Computed values

r2SCAN meta-GGA predicts that Zn₂MoO₄(SeO₃) (space group P2₁) (T = 300 K) has an intragranular κ_lat along the a axis (grain size 100 nm) of 1.2 W m-1 K-1, a single-grain lattice thermal conductivity κ_l (b axis, 100 nm grain) of 0.96 W m-1 K-1 and a κ_L along c in a single 100 nm grain of 0.97 W m-1 K-1. r2SCAN meta-GGA gives LiNbO₂ (space group P6₃/mmc) a LTC in the direction of easiest heat flow at 300 K from the phonon Boltzmann equation at the r2SCAN level of 27.82 W m-1 K-1. r2SCAN+rVV10 predicts that Rb₂AgAuCl₆ (space group I4/mmm) has an electron density-of-states effective mass of 2.2 m_e, a conduction band effective density of states N_c at 300 K of 8.1e+19 per cm³, an energy of the next conduction band above the lowest one of 3.50 eV, a m_h of 0.51 m_e, a valence band DOS mass of 1.5 m_e and a N_v at 300 K of 4.4e+19 per cm³. r2SCAN meta-GGA gives Gd₂Ge₂O₇ (space group P4₁2₁2) a Gd RMS displacement per axis at 298 K of 0.069 Å, a Ge RMS displacement per axis at 298 K of 0.067 Å and an O RMS displacement per axis at 298 K of 0.093 Å. r2SCAN+rVV10 predicts that Sb₂SeS₂ (space group C2/m) has a ratio of bulk to shear moduli (K/G) of 1.91, a longitudinal speed of sound of 2.69 km s⁻¹, a transverse elastic wave velocity v_t of 1.49 km s⁻¹, an average speed of sound of 1.66 km s⁻¹, a Debye characteristic temperature of 166 K and a minimum lattice contribution to the thermal conductivity of 0.35 W m-1 K-1. r2SCAN meta-GGA gives MnNiCu2 (space group P4/mmm) a plasma frequency ω_p of 5.70 eV, a root-mean-square Fermi velocity of 7.70 ×10⁵ m/s, a product of resistivity and mean free path of 12.8 ×10⁻¹⁶ Ω m², a minimum plasma frequency of 5.65 eV, a Drude plasma energy (maximum over directions) of 5.78 eV and a ρλ product along the best axis of 12.3 ×10⁻¹⁶ Ω m². r2SCAN meta-GGA gives MgZn10Ga2 (space group Fmmm) an E_f of 0.05 eV atom⁻¹. When KAlH4 (Pnma) is measured, the highest zone-centre phonon is 1779 cm⁻¹ (Raman). r2SCAN meta-GGA predicts that alpha-KAlH₄ (remark: without LO-TO splitting) has a highest phonon wavenumber at q = 0 (without LO–TO splitting) of 1845 cm^-1. r2SCAN with HSE06 band edges gives a V_{F} center in Ba₂CaF₆ (space group Immm) (lattice site 4h, frac. coords 0 0.28 0.5, in the growth limit where the defect forms most readily) (remark: further charges may be stable) a defect formation energy ΔH_D,q (q = +1, E_F = E_V) of -6.92 eV, a defect formation energy ΔH_D,q (q = 0, E_F = E_V) of 0.44 eV and a defect formation energy ΔH_D,q (q = -1, E_F = E_V) of 8.72 eV. r2SCAN + SOC predicts that Cd4ZnTe5 (space group R3m) (remark: The undoped crystal's own electrons and holes change the coefficient by 10 μV/K or more up to 10¹⁸ per cm³ at 900 K, and the second set's often at heavier doping and lower temperature too. Those values hang on the gap, and on giving electrons and holes the same relaxation time. r2SCAN usually makes a gap too narrow. HSE06 gives these bands a gap of 1.28 eV) has an undoped electrical conductivity over relaxation time at 600 K of 0.00034 ×10¹⁸ per Ω m s and an undoped electrical conductivity over relaxation time at 900 K of 0.013 ×10¹⁸ per Ω m s. r2SCAN meta-GGA predicts that BiScSe (space group P4/nmm) has a cell volume per atom of 25.7 Å^3/atom. PBEsol+DMFT predicts that MnAl12 (space group Im-3) has a largest screened d-shell local moment in the paramagnetic phase of 0.209 μ_B, an instantaneous d-shell moment (maximum over sites) of 1.947 μ_B and a quasiparticle mass enhancement of 1.086. In experiments on Fe5Si3 (P63/mcm), the ordered moment is 1.55 μB (D8_8 (Mn5Si3 type), for Fe, 0 K, 6g site) and the saturation magnetisation is 0.75 T. r2SCAN meta-GGA predicts that Fe₅Si₃ (space group P6₃/mcm) has a largest local moment of 2.46 μ_B, a saturation magnetization of 0.00 T, a magnitude of the spin polarization at the Fermi level of 0.00 % and an energy gain of the FM state over the most stable alternative spin configuration of -11 meV per magnetic atom. r2SCAN meta-GGA gives RhPt₂Ge₂ (space group P-3m1) a density ρ of 12.81 g cm⁻³, an average nearest-neighbour interatomic distance of 2.520 Å, a length of lattice vector a of 4.246 Å, a lattice parameter c of 5.299 Å and a mean distance between the germanium site and the 8 closest atoms of 2.630 Å. In experiments on La2MnNiO6 (double perovskite), the ordered moment is 3 μB (ceramic, for Mn, neutron diffraction). DFT (PBEsol) gives rhombohedral La2MnNiO6 (space group R-3) a maximum atom-resolved spin moment of 2.859 μ_B. r2SCAN meta-GGA gives MnRh₂Se₄ (space group Fd-3m) (T = 600 K) a lattice thermal conductivity (k_L) of 7.1 W m-1 K-1, an isotopically pure lattice thermal conductivity of 7.2 W m-1 K-1, a lattice thermal conductivity at a grain size of 100 nm of 4.2 W m-1 K-1, a lattice contribution to the thermal diffusivity of 3.6 mm²/s, a volumetric specific heat at constant volume of 1.96 MJ/(m³ K) and a heat-capacity-weighted relative anharmonic linewidth (% of phonon frequency) of 0.95.